{"formula": "ordered Ba0.5Sr1.5NBr", "sg": "Pm, monoclinic", "xc": "GGA-PBEsol", "mean electronic relative permittivity": 5.294, "mean linear thermal expansion coefficient at 300 K [10⁻⁶/K]": 16.55, "mean Grüneisen parameter at 300 K": 1.523, "heat capacity at constant pressure at 300 K [J/(mol K)]": 96.36, "entropy at 298.15 K [J/(mol K)]": 150.36, "long-wavelength refractive index (mean over directions)": 2.301}
{"formula": "ordered Ge0.25Si0.75", "sg": "P3m1, trigonal", "xc": "GGA-PBEsol", "entropy at 298.15 K [J/(mol K)]": 22.80}
{"formula": "GeYb2", "sg": "Fm-3m, cubic", "xc": "PBEsol, quasi-harmonic to first order, at constant pressure, with the electrons' part, if any", "heat capacity at constant pressure at 300 K by PBEsol [J/(mol K)]": 78.0}
{"formula": "K4Li4TeS3", "sg": "I4mm", "xc": "GGA-PBEsol", "mean electronic relative permittivity": 3.981, "mean linear thermal expansion coefficient at 300 K [10⁻⁶/K]": 29.44, "mean Grüneisen parameter at 300 K": 1.400, "heat capacity at constant pressure at 300 K [J/(mol K)]": 284.8, "entropy at 298.15 K [J/(mol K)]": 384.4, "long-wavelength refractive index (mean over directions)": 1.995}
{"formula": "calcium copper titanate (CaCu3Ti4O12)", "sg": "Im-3, cubic", "measured": "standard entropy = 368.4 J/(mol K) (polycrystal, 298.15 K, low-temperature adiabatic and relaxation calorimetry)", "xc": "harmonic phonons (r2SCAN+U, with PBEsol's Born charges)", "ratio of the lowest phonon gap's upper edge to its lower (1 if there is no gap) by r2SCAN+U": 1.06, "zero-point energy by r2SCAN+U [meV per atom]": 66.6, "vibrational entropy at 298 K by r2SCAN+U [J/(mol K)]": 356, "harmonic heat capacity at 298 K by r2SCAN+U [J/(mol K)]": 384}
{"formula": "fcc Ir", "sg": "Fm-3m", "measured": "linear thermal expansion coefficient = 6.5 10⁻⁶/K (273 to 373 K), Grüneisen parameter = 1.97, heat capacity = 25.2 J/(mol K) (fcc, 298 K), standard entropy = 36.4 J/(mol K) (fcc, 298 K)", "xc": "GGA-PBEsol", "mean linear thermal expansion coefficient at 300 K [10⁻⁶/K]": 6.121, "mean Grüneisen parameter at 300 K": 2.475, "heat capacity at constant pressure at 300 K [J/(mol K)]": 24.86, "entropy at 298.15 K [J/(mol K)]": 35.20}
{"formula": "MgRhRuSb", "sg": "P4/nmm, tetragonal", "case": "element: Sb", "xc": "PBEsol, harmonic, at constant volume", "harmonic heat capacity at 298 K by PBEsol [J/(mol K)]": 92.4}
{"formula": "Gd8H2N4O5", "sg": "R3m, rhombohedral", "xc": "a learned potential, harmonic, at constant volume, on a structure that the potential relaxed and DFT didn't", "harmonic heat capacity at 298 K by a learned potential [J/(mol K)]": 367}
{"formula": "H4LiV", "sg": "P4/mmm, tetragonal", "case": "element: H", "xc": "PET-OMat, harmonic, on a structure that the potential relaxed and DFT didn't", "ratio of the lowest phonon gap's upper edge to its lower (1 if there is no gap) by a learned potential": 1.25, "zero-point energy by a learned potential [meV per atom]": 149.2, "vibrational entropy at 298 K by a learned potential [J/(mol K)]": 55.2, "mean frequency of H's vibrations by a learned potential [cm⁻¹]": 1074, "mean force constant of H by a learned potential [N/m]": 72, "root-mean-square displacement of H along one axis at 0 K by a learned potential [Å]": 0.1314}
{"formula": "CaZn2N2", "sg": "P-3m1", "case": "temperature: 300", "xc": "self-consistent phonons (a learned potential corrected by r2SCAN, on DFT's structure as the potential relaxed it when warm)", "vibrational entropy at 300 K by SCPH in a potential corrected to r2SCAN [J/(mol K)]": 112.0, "temperature from which it is stable by SCPH in a potential corrected to r2SCAN [K]": 0.0}
{"formula": "rock-salt sodium hydride (NaH)", "measured": "linear thermal expansion coefficient = 64 10⁻⁶/K (300 to 673 K), heat capacity = 36.4 J/(mol K) (298.15 K, evaluated compilation), standard entropy = 40 J/(mol K) (cubic, 298 K)", "xc": "GGA-PBEsol", "remark": "doubtful", "mean linear thermal expansion coefficient at 300 K [10⁻⁶/K]": 34.86, "mean Grüneisen parameter at 300 K": 1.224, "heat capacity at constant pressure at 300 K [J/(mol K)]": 35.58, "entropy at 298.15 K [J/(mol K)]": 37.98}
{"formula": "La2Cu", "sg": "C2/m", "xc": "a learned potential, harmonic, on a structure that the potential relaxed and DFT didn't", "ratio of the lowest phonon gap's upper edge to its lower (1 if there is no gap) by a learned potential": 1, "zero-point energy by a learned potential [meV per atom]": 16.7, "vibrational entropy at 298 K by a learned potential [J/(mol K)]": 146.4}
{"formula": "double perovskite barium magnesium tungstate (Ba2MgWO6)", "sg": "Fm-3m, cubic", "case": "temperature: 300", "xc": "self-consistent phonons (a learned potential corrected by r2SCAN, on DFT's structure as the potential relaxed it when warm)", "vibrational entropy at 300 K by SCPH in a potential corrected to r2SCAN [J/(mol K)]": 218, "temperature from which it is stable by SCPH in a potential corrected to r2SCAN [K]": 0.0}
{"formula": "dicalcium silicate (Ca2SiO4)", "sg": "Pna21, orthorhombic", "measured": "Ca2SiO4 (β, P21/c): standard entropy = 128 J/(mol K) (298 K)", "xc": "a learned potential, harmonic, on a structure that the potential relaxed and DFT didn't", "zero-point energy by a learned potential [meV per atom]": 77.1, "vibrational entropy at 298 K by a learned potential [J/(mol K)]": 124.6}
{"formula": "BiCdK", "sg": "P4/nmm, tetragonal", "xc": "GGA-PBEsol", "lowest optical phonon at the zone centre (negative if imaginary) [cm⁻¹]": 26.84, "mean linear thermal expansion coefficient at 300 K [10⁻⁶/K]": 26.43, "thermal expansion coefficient across the c axis at 300 K [10⁻⁶/K]": 24.25, "thermal expansion coefficient along the c axis at 300 K [10⁻⁶/K]": 30.79, "mean Grüneisen parameter at 300 K": 1.375, "heat capacity at constant pressure at 300 K [J/(mol K)]": 76.14}
{"formula": "LuNi4P2", "sg": "P42/mnm, tetragonal", "xc": "PET-MAD, harmonic (on a structure that the potential relaxed and DFT didn't)", "ratio of the lowest phonon gap's upper edge to its lower (1 if there is no gap) by a learned potential": 1.18, "zero-point energy by a learned potential [meV per atom]": 36.8, "vibrational entropy at 298 K by a learned potential [J/(mol K)]": 208.6, "harmonic heat capacity at 298 K by a learned potential [J/(mol K)]": 160.3}
{"formula": "L12 Cu3Pd", "sg": "Pm-3m, cubic", "xc": "PET-OMAD-S (machine-learned potential)", "mean linear thermal expansion coefficient at 300 K [10⁻⁶/K]": 13.91, "mean Grüneisen parameter at 300 K": 2.141, "heat capacity at constant pressure at 300 K [J/(mol K)]": 97.04, "entropy at 298.15 K [J/(mol K)]": 133.36}
{"formula": "dolomite-type Mg0.5Cd0.5CO3", "sg": "R-3, rhombohedral", "xc": "GGA-PBEsol", "mean linear thermal expansion coefficient at 300 K [10⁻⁶/K]": 10.07, "mean Grüneisen parameter at 300 K": 1.226, "heat capacity at constant pressure at 300 K [J/(mol K)]": 79.20, "entropy at 298.15 K [J/(mol K)]": 80.90}
{"formula": "Ba2CoTeO6", "sg": "Fm-3m", "xc": "harmonic phonons (r2SCAN+U, with PBE+U's Born charges)", "harmonic heat capacity at 298 K by r2SCAN+U [J/(mol K)]": 204}
{"formula": "CNZr2", "sg": "P4/mmm, tetragonal", "xc": "PET-OMAD-S (machine-learned potential)", "entropy at 298.15 K [J/(mol K)]": 70.00}
{"formula": "BaIn2O4", "sg": "Fd-3m, cubic", "xc": "PBEsol, harmonic", "ratio of the lowest phonon gap's upper edge to its lower (1 if there is no gap) by PBEsol": 1.06, "zero-point energy by PBEsol [meV per atom]": 50.4, "vibrational entropy at 298 K by PBEsol [J/(mol K)]": 177.1}
{"formula": "chalcopyrite MgP2Sn", "xc": "PBEsol, quasi-harmonic to first order, at constant pressure, with the electrons' part, if any", "heat capacity at constant pressure at 300 K by PBEsol [J/(mol K)]": 89.2}
{"formula": "ordered AlAs0.75Sb0.25", "sg": "P3m1, trigonal", "xc": "GGA-PBEsol", "entropy at 298.15 K [J/(mol K)]": 59.18}
{"formula": "hexagonal lanthanum oxysulfide (La2O2S)", "sg": "P-3m1, trigonal", "xc": "PET-OMAD-S (machine-learned potential)", "entropy at 298.15 K [J/(mol K)]": 145.65}
{"formula": "ErTaO4", "sg": "P2/c", "xc": "PBEsol, quasi-harmonic to first order, at constant pressure", "heat capacity at constant pressure at 300 K by PBEsol [J/(mol K)]": 115.8}
{"formula": "Al2CN2Si", "sg": "R3m, rhombohedral", "xc": "PBEsol, quasi-harmonic to first order, at constant pressure, with the electrons' part, if any", "heat capacity at constant pressure at 300 K by PBEsol [J/(mol K)]": 89.4}
{"formula": "Na3GdO3", "sg": "Pmmm", "xc": "a learned potential, harmonic, on a structure that the potential relaxed and DFT didn't", "ratio of the lowest phonon gap's upper edge to its lower (1 if there is no gap) by a learned potential": 1, "zero-point energy by a learned potential [meV per atom]": 48.5, "vibrational entropy at 298 K by a learned potential [J/(mol K)]": 166.6}
{"formula": "AlB2-type VB2", "sg": "P6/mmm", "measured": "standard entropy = 30.12 J/(mol K) (298.15 K)", "xc": "GGA-PBEsol", "entropy at 298.15 K [J/(mol K)]": 30.72}
{"formula": "BNaO8Si3", "sg": "C2, monoclinic", "case": "element: Na", "xc": "a learned potential, harmonic, on a structure that the potential relaxed and DFT didn't", "ratio of the lowest phonon gap's upper edge to its lower (1 if there is no gap) by a learned potential": 1.05, "zero-point energy by a learned potential [meV per atom]": 105.5, "vibrational entropy at 298 K by a learned potential [J/(mol K)]": 178, "mean frequency of Na's vibrations by a learned potential [cm⁻¹]": 163}
{"formula": "ErInIr2", "sg": "Fm-3m, cubic", "xc": "PBEsol, harmonic", "ratio of the lowest phonon gap's upper edge to its lower (1 if there is no gap) by PBEsol": 1, "zero-point energy by PBEsol [meV per atom]": 23.2, "vibrational entropy at 298 K by PBEsol [J/(mol K)]": 157.6}
{"formula": "O2RbTl", "sg": "R-3m, rhombohedral", "case": "temperature: 300", "xc": "PET-OMAD, anharmonic (SCPH), at 300 K (on a structure that the potential relaxed and DFT didn't)", "volume at 300 K by SCPH in a learned potential [Å³ per atom]": 16.91, "vibrational entropy at 300 K by SCPH in a learned potential [J/(mol K)]": 126.0}
{"formula": "chalcopyrite silver gallium telluride (AgGaTe2)", "measured": "linear thermal expansion coefficient = 4.2 10⁻⁶/K, standard entropy = 186.8 J/(mol K) (298 K, EMF)", "xc": "GGA-PBEsol", "lowest optical phonon at the zone centre (negative if imaginary) [cm⁻¹]": 31.28, "mean linear thermal expansion coefficient at 300 K [10⁻⁶/K]": 6.622, "mean Grüneisen parameter at 300 K": 0.726, "heat capacity at constant pressure at 300 K [J/(mol K)]": 97.00, "entropy at 298.15 K [J/(mol K)]": 177.40}